InGaP2 [P3m1] was studied in DFT-PBEsol, where its cell volume per atom equals 23 A^3/atom. Within DFT-r2SCAN, SrSiF6 [R-3m] is found to have a cell volume per atom of 12 A^3/atom. Within r2SCAN+rVV10, CsAgZnS2 [Cmme] is found to have a cell volume per atom of 26 A^3/atom. δ′-niobium nitride (biaxially strained by +2% in the (0001) plane) was studied in DFT-r2SCAN, where its cell volume per atom equals 11 A^3/atom. When unstrained NbN (P63/mmc) is measured, the volume is 10.55 Å³/atom (diffraction). tetragonal ordered In0.75Ga0.25N [P-4m2] was studied in DFT (LDA), where its cell volume per atom equals 14 A^3/atom. trigonal ordered Sc0.5In0.5N [P3m1] was studied in RPBE, where its cell volume per atom equals 16 A^3/atom. cubic HfPtSi [F-43m] (biaxially strained by +2.4% in the (001) plane) was studied in DFT-PBEsol, where its cell volume per atom equals 19 A^3/atom. When unstrained HfPtSi (Pnma) is measured, the volume is 15.91 Å³/atom (diffraction). orthorhombic LiNi2ScO4 [Cmmm] was studied in r2SCAN+U, where its cell volume per atom equals 9 A^3/atom. monoclinic RhSnS [P2_1/c] was studied in DFT-r2SCAN, where its cell volume per atom equals 19 A^3/atom. Within r2SCAN+rVV10, hexagonal CsScCl4 [P-62m] is found to have a cell volume per atom of 31 A^3/atom. Within PET-OMAD-S (machine-learned potential), trigonal Ti2NbCN2 [P3m1] is found to have a cell volume per atom of 10 A^3/atom. Within DFT-r2SCAN, hexagonal Be2CrN3 [P6_3/mmc] is found to have a cell volume per atom of 8 A^3/atom. Within EAM (force field), rhombohedral AlCu [R-3m] (remark: doubtful: it relaxed to a cell whose proportions differ from the given one's by over 8%) is found to have a cell volume per atom of 14 A^3/atom. As measured, AlCu (C2/m) has a volume of 14.03 Å³/atom (diffraction). monoclinic LaCBr [C2/m] was studied in r2SCAN+rVV10, where its cell volume per atom equals 25 A^3/atom. Within DFT-r2SCAN, TaV2B4P [P-6m2] is found to have a cell volume per atom of 10 A^3/atom. Within DFT (LDA), orthorhombic ordered InP0.75As0.25 [Amm2] is found to have a cell volume per atom of 26 A^3/atom.